Simulation summary

According to PBEsol, harmonic, Ra₂SrBr₆ (Immm, no. 71) has a PBEsol first phonon gap edge ratio (upper/lower, 1 if gapless) of 1, a harmonic ZPVE at the GGA-PBEsol level of 15.2 meV/atom and a phonon entropy at 298 K calculated with the PBEsol functional of 452.7 J/(mol K).
According to DFT (PBEsol), alpha-aluminum fluoride (AlF3) (R3̄c, no. 167) has a ⟨ε∞⟩ of 1.980, an orientation-averaged linear thermal expansion coefficient αL(300 K) of 20.30 ppm/K, a linear thermal expansion coefficient perpendicular to the c axis at 300 K of 29.26 ppm/K, an αc at 300 K of 2.395 ppm/K, a thermodynamic Grüneisen parameter γth at 300 K of 0.709 and a heat capacity Cp at 300 K of 75.88 J/(mol K). Experimentally, it has a heat capacity of 75.122 J/(mol K) (298.15 K).
According to PBEsol, quasi-harmonic to first order, at constant pressure, Heusler Ni₂ZrAl has a PBEsol specific heat at constant pressure at 300 K of 97.2 J/(mol K).
At the a learned potential, harmonic, at constant volume, on a structure that the potential relaxed and DFT didn't level, CaNi2B2N (I4/mmm) shows a lattice specific heat Cv at 298 K (harmonic phonons, ML potential) of 112.2 J/(mol K).
According to r2SCAN, harmonic, lithium tetrafluoroaurate (LiAuF4) (C2/c, no. 15) (element: Au) has a ratio of the frequencies just above and just below the lowest phonon gap in r2SCAN (1 for a gapless spectrum) of 1.2, a r2SCAN-calculated energy of zero-point motion of 52.3 meV/atom, a vibrational entropy S_vib at 298 K (r2SCAN) of 157.8 J/(mol K), an average vibrational frequency of Au (r2SCAN) of 146 cm⁻¹, a r²SCAN average force constant of gold of 582 N/m and a single-axis r.m.s. atomic displacement √⟨u²⟩ of Au at T = 0 K (r2SCAN meta-GGA) of 0.0347 Å.
According to a learned potential, harmonic, on a structure that the potential relaxed and DFT didn't, KSrTaO₄ (I4mm, no. 107) has an upper-to-lower edge frequency ratio of the lowest phonon band gap (machine-learning potential, 1 if no gap) of 1.15, a ZPE (MLIP) of 55.2 meV/atom and a S_vib (298 K, MLIP) of 173.6 J/(mol K).
According to DFT (PBEsol), 4H-germanium (Ge) (P6₃/mmc, no. 194) has a S(298.15 K) of 32.46 J/(mol K). Experimentally, Ge (phase not stated) has a standard entropy of 7.432 cal/(mol K) (298 K, crystalline).
At the a learned potential, harmonic, at constant volume, on a structure that the potential relaxed and DFT didn't level, Bi₂MnO₆ (P312, no. 149) shows a lattice specific heat Cv at 298 K (harmonic phonons, ML potential) of 174.6 J/(mol K).
According to DFT (PBEsol), rock salt calcium telluride (CaTe) has an orientation-averaged linear thermal expansion coefficient αL(300 K) of 15.52 ppm/K, a thermodynamic Grüneisen parameter γth at 300 K of 1.475, a heat capacity Cp at 300 K of 49.22 J/(mol K) and a S(298.15 K) of 80.98 J/(mol K). In experiments on it, the standard entropy is 77 J/(mol K) (cubic).
According to PET-OMAD-S (machine-learned potential), defect chalcopyrite HgGa2Te4 (I-4) has a softest optical mode frequency at q = 0 (negative if unstable) of 41.26 cm⁻¹, an orientation-averaged linear thermal expansion coefficient αL(300 K) of 8.956 ppm/K, a thermodynamic Grüneisen parameter γth at 300 K of 0.598, a heat capacity Cp at 300 K of 170.10 J/(mol K) and a S(298.15 K) of 319.69 J/(mol K).
At the PET-OMAD-S (machine-learned potential) level, TiNbH4 (P4/mmm) shows an orientation-averaged linear thermal expansion coefficient αL(300 K) of 8.367 ppm/K, a thermodynamic Grüneisen parameter γth at 300 K of 1.795, a heat capacity Cp at 300 K of 57.900 J/(mol K) and a S(298.15 K) of 64.68 J/(mol K).
According to PET-OMAD, quasi-harmonic to first order, at constant pressure, on a structure that the potential relaxed and DFT didn't, YRhP (P6₃/mmc, no. 194) has a MLIP-predicted specific heat at constant pressure at 300 K of 70.2 J/(mol K).
At the DFT-LDA level, lithium fluoride (LiF) shows an orientation-averaged linear thermal expansion coefficient αL(300 K) of 26.68 ppm/K, a thermodynamic Grüneisen parameter γth at 300 K of 1.630, a heat capacity Cp at 300 K of 40.66 J/(mol K) and a S(298.15 K) of 32.14 J/(mol K). Experiment gives LiF (Fm-3m) a linear thermal expansion coefficient of 34.17 10⁻⁶/K (cubic, X-ray lattice constants), a Grüneisen parameter of 1.66, a heat capacity of 42 J/(mol K) (single crystal, at 273 or 293 K) and a standard entropy of 35.65 J/(mol K) (298.15 K).
At the DFT (PBEsol) level, B2 RuGa shows an orientation-averaged linear thermal expansion coefficient αL(300 K) of 10.42 ppm/K, a thermodynamic Grüneisen parameter γth at 300 K of 2.384, a heat capacity Cp at 300 K of 49.24 J/(mol K) and a S(298.15 K) of 65.94 J/(mol K).
According to DFT (PBEsol), Heusler LuNi₂Sn has a softest optical mode frequency at q = 0 (negative if unstable) of 98.05 cm⁻¹, an orientation-averaged linear thermal expansion coefficient αL(300 K) of 14.73 ppm/K, a thermodynamic Grüneisen parameter γth at 300 K of 2.286, a heat capacity Cp at 300 K of 101.24 J/(mol K) and a S(298.15 K) of 159.00 J/(mol K).
At the DFT (PBEsol) level, LaYNb₂O₈ (C2, no. 5) shows an orientation-averaged linear thermal expansion coefficient αL(300 K) of 9.445 ppm/K, a thermodynamic Grüneisen parameter γth at 300 K of 1.584, a heat capacity Cp at 300 K of 234.5 J/(mol K) and a S(298.15 K) of 236.4 J/(mol K).
According to DFT (PBEsol), Hf₃TaB₈ (P6/mmm, no. 191) has an orientation-averaged linear thermal expansion coefficient αL(300 K) of 5.040 ppm/K, a thermodynamic Grüneisen parameter γth at 300 K of 1.495, a heat capacity Cp at 300 K of 194.8 J/(mol K) and a S(298.15 K) of 171.1 J/(mol K).
According to PBEsol, quasi-harmonic to first order, at constant pressure, NbBeSi (P6₃/mmc, no. 194) has a PBEsol specific heat at constant pressure at 300 K of 59.4 J/(mol K).
At the DFT (PBEsol) level, lanthanum hexaboride (LaB6) (Pm3̄m, no. 221) shows a softest optical mode frequency at q = 0 (negative if unstable) of 185.2 cm⁻¹, an orientation-averaged linear thermal expansion coefficient αL(300 K) of 5.080 ppm/K, a thermodynamic Grüneisen parameter γth at 300 K of 1.217, a heat capacity Cp at 300 K of 96.60 J/(mol K) and a S(298.15 K) of 83.72 J/(mol K). Experimentally, it has a linear thermal expansion coefficient of 6.4 10⁻⁶/K (293 to 1073 K), a heat capacity of 96.9 J/(mol K) (298.15 K) and a standard entropy of 83.16 J/(mol K) (298 K).
At the DFT (PBEsol) level, IrRh (P4/mmm, no. 123) shows an orientation-averaged linear thermal expansion coefficient αL(300 K) of 6.787 ppm/K, a thermodynamic Grüneisen parameter γth at 300 K of 2.393, a heat capacity Cp at 300 K of 49.50 J/(mol K) and a S(298.15 K) of 65.64 J/(mol K).
At the PET-OMAD, anharmonic (SCPH), at 300 K (on a structure that the potential relaxed and DFT didn't) level, Tl2CdSnTe4 (I-42m) (temperature: 300) shows a MLIP-based SCPH volume V at T = 300 K of 31.92 Å^3/atom and a MLP-based SCPH phonon entropy Sph at 300 K of 431.2 J/(mol K). In experiments on it, the volume is 32.02 Å³/atom (175 K, diffraction).
At the a learned potential, harmonic, at constant volume, on a structure that the potential relaxed and DFT didn't level, La₅S₈I₁₅ (Cm, no. 8) shows a lattice specific heat Cv at 298 K (harmonic phonons, ML potential) of 661 J/(mol K).
At the self-consistent phonons (a learned potential corrected by r2SCAN, on DFT's structure as the potential relaxed it when warm) level, TlAlF₆ (P4₁22, no. 91) (temperature: 300) shows a vibrational entropy at 300 K from SCPH with an r2SCAN-corrected machine-learning potential of 193.6 J/(mol K) and a σ^A (300 K, SCPH, r2SCAN-corrected MLIP, no zero-point motion) of 0.28.
According to DFT (PBEsol), ZrHfC₂ (P4/mmm, no. 123) has a S(298.15 K) of 71.56 J/(mol K).
According to PET-OMAD-S (machine-learned potential), ruthenium aluminide (RuAl) (P6₃/mmc, no. 194) has a softest optical mode frequency at q = 0 (negative if unstable) of 89.10 cm⁻¹, an orientation-averaged linear thermal expansion coefficient αL(300 K) of 8.549 ppm/K, a linear thermal expansion coefficient perpendicular to the c axis at 300 K of 7.253 ppm/K, an αc at 300 K of 11.14 ppm/K, a thermodynamic Grüneisen parameter γth at 300 K of 1.653 and a heat capacity Cp at 300 K of 45.80 J/(mol K).
According to DFT (PBEsol), TaNbB₂ (P4/mmm, no. 123) has a S(298.15 K) of 68.04 J/(mol K).
According to a learned potential, harmonic, on a structure that the potential relaxed and DFT didn't, Bi₄AlB₁₁S₂₄ (P1, no. 1) has an upper-to-lower edge frequency ratio of the lowest phonon band gap (machine-learning potential, 1 if no gap) of 1.04, a ZPE (MLIP) of 65.4 meV/atom and a S_vib (298 K, MLIP) of 1028 J/(mol K).
According to PBEsol, harmonic, PmCuOSe (P4/nmm, no. 129) has a phonon entropy at 298 K calculated with the PBEsol functional of 134.0 J/(mol K), a lowest cell-doubling zone-boundary phonon frequency from PBEsol (imaginary frequencies given as negative) of 28 cm⁻¹, a PBEsol wavenumber of the highest mode at q = 0 with no LO-TO correction of 501 cm⁻¹, a mean vibrational frequency calculated with the PBEsol functional of 199 cm⁻¹, a harmonic ZPVE at the GGA-PBEsol level of 37.0 meV/atom and a band-edge ratio f_high/f_low of the first phonon stop band (PBEsol, 1 in the absence of a gap) of 1.66.
At the r2SCAN, quasi-harmonic to first order, at constant pressure, with the electrons' part, if any level, BeGeN₂ (Pna2₁, no. 33) shows a CP (r²SCAN, T = 300 K) of 58.8 J/(mol K).
At the DFT (PBEsol) level, antiperovskite Sr3PbO (Pm-3m) shows a softest optical mode frequency at q = 0 (negative if unstable) of 69.27 cm⁻¹, an orientation-averaged linear thermal expansion coefficient αL(300 K) of 16.07 ppm/K, a heat capacity Cp at 300 K of 121.75 J/(mol K) and a S(298.15 K) of 204.60 J/(mol K).
According to r2SCAN+rVV10, harmonic, at constant volume, MgBe2P2 (P-3m1) has a harmonic heat capacity CV at 298 K (r2SCAN) of 99.0 J/(mol K).
At the self-consistent phonons (a learned potential corrected by PBEsol, on DFT's structure as the potential relaxed it when warm) level, RbScSi (P4/nmm, no. 129) (temperature: 300) shows a vibrational entropy at 300 K by SCPH in a potential corrected to PBEsol of 112.5 J/(mol K) and a SCPH phonon stabilisation temperature with an interatomic potential corrected to PBEsol of 0.0 K.